Calculated properties

Task: estimate the r2SCAN+rVV10 result for the (010) C$_{12}$H$_{10}$Eu$_{2}$O$_{16}$ surface (P-1, no. 2) (O termination above O and EuH).
Answer: moment within spheres of topmost atoms (Eu) 6.07 μB

Task: estimate the r2SCAN with spin–orbit coupling result for electrons in the conduction band of BaLaAgSe$_{3}$ (barium lanthanum silver selenide) (Cmcm, no. 63).
Answer: highest power factor over relaxation time (300 K) 4.1 ×10¹⁰ W/(m K² s), highest power factor over relaxation time (600 K) 12 ×10¹⁰ W/(m K² s) and highest power factor over relaxation time (900 K) 20 ×10¹⁰ W/(m K² s)

Task: estimate the r²SCAN result for intermetallic RhPt$_{2}$Cu (P4/mmm, no. 123).
Answer: reflectance (450 nm) 70 %, reflectance (550 nm) 73 %, reflectance (633 nm) 74 % and reflectance (650 nm) 75 %

Q: What does r²SCAN give for the (001) surface of disodium tellurite (Na$_{2}$TeO$_{3}$) (P2$_{1}$/c, no. 14) (O (out of NaO$_{2}$) termination above Te (out of TeO), O (out of TeO), NaO (out of NaO$_{2}$), Na, Na, NaO$_{2}$, TeO, TeO, NaO$_{2}$ and Na, from the bulk band edges)?
A: The surface electron affinity is 2.0 eV.

Task: estimate the r²SCAN result for FeCoSi2 (P21).
Answer: width of the hyperbolic range of photon energy 0.00 eV, chroma C* 2, lightness L* 73, redness a* -2, yellowness b* 0.0 and share of sunlight that a flat surface absorbs 54 %

Task: estimate the r²SCAN result for Hf2V3Pt (R-3m).
Answer: reflectance (450 nm) 54 %, reflectance (550 nm) 63 %, reflectance (633 nm) 65 % and reflectance (650 nm) 65 %

Q: What does r²SCAN give for Nb$_{6}$MnAs$_{2}$ (niobium manganese arsenide) (P-62m, no. 189)?
A: The electrons per atom (filled shells, As 4p) is 3.5 and the band centre from the Fermi level (filled shells, As 4p) is -4.91 eV.

Q: What does r2SCAN+rVV10 give for Sc$_{6}$Sb$_{5}$Te (C2/m, no. 12)?
A: The states at Fermi level with spin-orbit coupling is 0.23 per eV per atom.

Q: What does HSE06 with spin–orbit coupling give for valence-band holes in PtTi$_{3}$S$_{8}$ (platinum titanium sulfide) (R-3m, no. 166)?
A: The Seebeck coefficient at 300 K (doping 1e+18 per cm³) is 443 μV/K, the Seebeck coefficient at 300 K (doping 1e+19 per cm³) is 256 μV/K, the Seebeck coefficient at 300 K (doping 1e+20 per cm³) is 124 μV/K and the Seebeck coefficient at 300 K (doping 1e+21 per cm³) is 32 μV/K.

Q: What does r²SCAN give for Na$_{2}$Ra$_{2}$UO$_{2}$S$_{4}$ (P-1, no. 2)?
A: The field gradient Vzz (Na) is -0.94 ×10²¹ V/m², the field gradient's asymmetry (Na) is 0.98, the quadrupole coupling size (Na) is 2.36 MHz, the highest NQR line (Na) is 1.36 MHz, the field gradient Vzz (Ra) is 19.1 ×10²¹ V/m² and the field gradient's asymmetry (Ra) is 0.62.

Q: What does r2SCAN+rVV10 with HSE06 band edges give for rhombohedral KHoS$_{2}$ (10-14)/orthorhombic tin monosulfide (100) (remark: 4f levels left out)?
A: The valence offset (film less substrate) is -1.36 eV.

Task: estimate the r2SCAN+rVV10 result for LiGeSbTe3 (P3m1).
Answer: density 5.85 g/cm³, energy above competing phases 34 meV/atom and cohesive energy 3.00 eV/atom

Q: What does GGA-PBEsol give for a neutral Zn-on-Si antisite (site 1 of 3) in La2Rh3ZnSi4 (P-4m2) (40-atom cell)?
A: The density of states within about 0.4 eV of the Fermi level is 0.641 states/eV per atom.

Task: estimate the GGA-PBEsol result for Ba$_{2}$Zn$_{2}$GeSn (P-6m2, no. 187) (remark: doubtful).
Answer: Drude plasma energy (along c) 1.087 eV

Q: What does r²SCAN give for the (101) calcium-ferrite-type CaGa$_{2}$O$_{4}$ surface (O (out of GaO) termination above O, Ga (out of GaO) and Ca)?
A: The filled surface states above valence top is 1.13 eV, the empty surface states below conduction bottom is 0.49 eV and the tensile surface stress averaged over directions is 1.3 N/m.

In experiments on Mg10Ir19B16 (I-43m), the band gap is 0 eV (a metal, no gap).
Task: estimate the r²SCAN result for Mg$_{10}$Ir$_{19}$B$_{16}$ (magnesium iridium boride) (I-43m, no. 217).
Answer: calculated band gap with spin-orbit coupling 0.00 eV

Task: estimate the r²SCAN result for intermetallic RuRhPt$_{6}$ (C2/m, no. 12).
Answer: mean Bader charge (Ru) 0.54 e, mean Bader charge (Rh) 0.27 e and mean Bader charge (Pt) -0.14 e

Q: What does vdW-DF3-opt1 give for Ti5WIn2 (I4/mmm)?
A: The density of states within about 0.2 eV of the Fermi level is 1.141 states/eV per atom.

Task: estimate the r²SCAN result for Al2STeSe (Cc).
Answer: mean distance from Se to its 3 nearest neighbours 2.451 Å and mean distance from Te to its 3 nearest neighbours 2.638 Å

Q: What does r²SCAN give for Li4RhH5 (I4/mmm)?
A: The interband ε2 (3 eV) is 3.1 and the interband ε2 (5 eV) is 2.1.

Experiment gives LaCuO2 (R-3m) a volume of 18.10 Å³/atom (diffraction).
Task: estimate the PET-OMAD-S (machine-learned potential) result for delafossite LaCuO$_{2}$ (R-3m, no. 166).
Answer: volume 18 Å³ per atom

Q: What does r²SCAN give for intermetallic Sr$_{3}$Ni$_{2}$Zn$_{9}$ (Immm, no. 71)?
A: The calculated band gap is 0.0 eV.

Task: estimate the r2SCAN+rVV10 with HSE06 band edges result for cubic yttrium dihydride (111) deposited on cubic zirconia (111) (remark: this method failed a lab check: a barrier's change between two metals on one substrate).
Answer: electron barrier 0.68 eV and hole barrier 4.32 eV

Task: estimate the RPA+ on HSE06's orbitals result for interstitial Ar (Ar$_{i}$) diffusion in zincblende boron monoarsenide (net charge 0) (remark: this method missed its lab check).
Answer: migration barrier (in all three dimensions) 1.67 eV

Task: estimate the r²SCAN result for PaCo$_{2}$SiC (Cmcm, no. 63).
Answer: band centre from the Fermi level (filled shells, Si 3p) -3.72 eV, electrons per atom (filled shells, C 2p) 3.1 and band centre from the Fermi level (filled shells, C 2p) -3.76 eV

Q: What does r2SCAN+U give for BaMn(CO$_{3}$)F$_{2}$ (P6$_{3}$/m, no. 176)?
A: The bulk modulus is 67 GPa.

Q: What does r2SCAN with HSE06 band edges give for La on Ca's site in Sr2CaO3 (P-3m1) (in the growth that favours it most) (remark: further charges may be stable)?
A: The formation energy with Fermi level in mid gap is -1.69 eV.

Q: What does r²SCAN give for intermetallic Sr$_{2}$Ni$_{15}$Zn$_{2}$ (R-3m, no. 166)?
A: The plasma frequency is 3.02 eV, the rms Fermi velocity is 2.08 ×10⁵ m/s, the resistivity times mean free path is 16.4 ×10⁻¹⁶ Ω m², the lowest plasma frequency is 2.84 eV, the highest plasma frequency is 3.11 eV and the resistivity times mean free path along best axis is 16.3 ×10⁻¹⁶ Ω m².

Task: estimate the r²SCAN result for intermetallic In$_{2}$Ga$_{3}$ (R-3m, no. 166).
Answer: mean Bader charge (In) 0.14 e and mean Bader charge (Ga) -0.09 e

Task: estimate the r²SCAN result for FeNi2ZnN (P4/mmm).
Answer: volume 11 Å³ per atom

Task: estimate the r²SCAN result for intermetallic La$_{6}$PtAg$_{5}$ (Cmmm, no. 65).
Answer: unscreened plasma energy of free electrons 3.86 eV, least unscreened plasma energy over polarisations 3.46 eV, lowest plasmon 10.75 eV, plasmonic quality −ε1/ε2 at 633 nm 0.14, sunlight absorbed by an opaque piece 41 % and daylight through a 10 nm film 32 %

Q: What does rigid-ion Morse (force field) give for Li14Mn2O9 (P-3) (+1% biaxial strain in the (0001) plane)?
A: The volume is 10 Å³ per atom.